DFT results

r2SCAN+rVV10, averaged at 300 K run on NbTlS₃ [Pnma, orthorhombic] finished: avg. mh* = 1.30 m_0
HSE06 hybrid DFT run on Cd2SeS [P3m1] finished: calculated minimum direct band gap = 1.68 eV, D_calc = 5.12 g/cm³, decomposition energy (negative if stable) = 8 meV atom⁻¹
r2SCAN+rVV10 run on Po₃TeO₉ [R3̄, rhombohedral] finished: ε(0) = 24.6
VASP (PBEsol with hybrid band edges) run on Mg-doped CuGaSe₂ (10^18.8 cm⁻³) grown at 650 °C with an anion share of 1 and a Cu share of 0.75 finished: log10 p (cm^-3) = 17.71, common logarithm of the compensating charge per cubic centimetre = 20.23
rigid-ion Morse (force field) run on α-lithium oxide, [001], [110] shear strain component = +1.5% (remark: without LO-TO splitting) finished: highest-frequency Γ mode without LO–TO splitting = 573 cm^-1 [experiment: unstrained Li2O (antifluorite, Fm-3m): highest zone-centre phonon = 520 cm⁻¹ (powder, Raman spectroscopy)]
HSE06 hybrid DFT run on KSnAs [P63mc] finished: calculated minimum direct band gap = 0.85 eV
DFT (PBE) run on Mn2Fe2N [P4/mmm] finished: spin polarization of the current (negative for minority spin) = 10 %, ω_p²(majority spin) − ω_p²(minority spin) = 0.7 eV²
r2SCAN meta-GGA run on NiPCl7 [P63] finished: maximum local moment m_max = 1.60 Bohr magnetons, volume magnetization μ0M = 0.10 T, energy of the lowest non-ferromagnetic order relative to the ferromagnetic state = 0.0 meV per magnetic atom
r2SCAN meta-GGA run on Ba3AcGaSi7 [P-6m2] finished: D_calc = 5.02 g/cm³, decomposition energy (negative if stable) = 55 meV atom⁻¹, E_coh = 4.23 eV per atom, density of states at the Fermi energy = 0.52 per eV per atom
r2SCAN meta-GGA run on Cu₂KF₅ [Cmmm, orthorhombic] finished: mean atomic volume = 12.8 Å3/atom
DFT (PBEsol) run on ordered Al₁.₅Ga₀.₅O₃ [R3, rhombohedral], under 8 GPa pressure finished: ε(0) = 10.5
PET-OMAD-S (machine-learned potential) run on AlB2-type lutetium diboride finished: mean atomic volume = 10.9 Å3/atom [experiment: volume = 11.26 Å³/atom (diffraction)]
r2SCAN meta-GGA run on RhU₂C₂ [I4/mmm, tetragonal] finished: maximum local moment m_max = 1.18 Bohr magnetons, volume magnetization μ0M = 0.41 T, absolute value of the spin polarization at EF = 73 %, energy of the lowest non-ferromagnetic order relative to the ferromagnetic state = 22 meV per magnetic atom
r2SCAN meta-GGA run on VNb₂CN₂ [P6̄m2, hexagonal] finished: ρλ along the c-axis = 73.17 10⁻¹⁶ Ω m²
r2SCAN meta-GGA run on Ca2Rh5B4 [Fmmm] finished: D_calc = 7.07 g/cm³, decomposition energy (negative if stable) = 4 meV atom⁻¹, density of states at the Fermi energy = 0.38 per eV per atom
DFT (PBEsol) run on Ti2CO [R-3m] finished: resistivity of a square wire of width 8 nm at 300 K = 18.0 μΩ·cm, electron–phonon resistivity ρe-ph at 300 K times mass density = 69.2 μΩ cm g/cm³
r2SCAN+rVV10 run on GaInZnS₄ [R3m, rhombohedral] finished: mean atomic volume = 21.2 Å3/atom
r2SCAN meta-GGA run on TlPt₅P [P4/mmm, tetragonal] finished: net magnetic moment μ = 0.00 μB per atom
DFT (PBE) run on C49 TiSi2 [Cmcm] finished: shear modulus = 106.7 GPa, Young's modulus = 251 GPa [experiment: TiSi2 (C49, Cmcm): Young's modulus = 142 GPa (film, wafer curvature); TiSi2 (Fddd): shear modulus = 116.9 GPa (single crystal, Hill average of Nakamura's measured elastic constants)]
r2SCAN meta-GGA run on ordered In₀.₅Ga₀.₅Se₀.₅S₀.₅ [P3̄m1, trigonal] finished: calculated Kane energy parameter of the lowest vertical band-to-band transition = 2.79 eV, calculated blueshift of the optical absorption onset from the electronic band gap = 0.55 eV
PBEsol on HSE06 bands + SOC run on cadmium telluride, +1.2% (001) biaxial strain finished: electron mobility averaged over all directions at 300 K = 1291 cm² V⁻¹ s⁻¹, μn (∥ strain plane, avg., 300 K) = 1286 cm² V⁻¹ s⁻¹, μe,⊥(300 K) along the strain-plane normal = 1301 cm² V⁻¹ s⁻¹, hole mobility μh at 300 K (averaged over directions) = 114.7 cm² V⁻¹ s⁻¹, mean mobility of holes parallel to the strained plane at 300 K = 101.7 cm² V⁻¹ s⁻¹, p-type carrier mobility at 300 K, perpendicular to the plane of applied strain = 140.6 cm² V⁻¹ s⁻¹ [experiment: unstrained CdTe (F-43m): electron mobility = 1000 cm²/(V s) (298 K), hole mobility = 100 cm²/(V s) (maximum value)]
DFT (PBE) run on AlMn₂ThGe [I4mm, tetragonal] finished: D_calc = 7.96 g/cm³, decomposition energy (negative if stable) = 144 meV atom⁻¹, E_coh = 4.55 eV per atom, density of states at the Fermi energy = 0.73 per eV per atom
DFT (PBE) run on ZnSr₂N₂ [I4/mmm, tetragonal] finished: calculated min. direct gap = 0.861 eV
r2SCAN linear response, Monte Carlo run on Ni₃Se₂S [Cmcm, orthorhombic] finished: linear-response Néel temperature TN = 622 K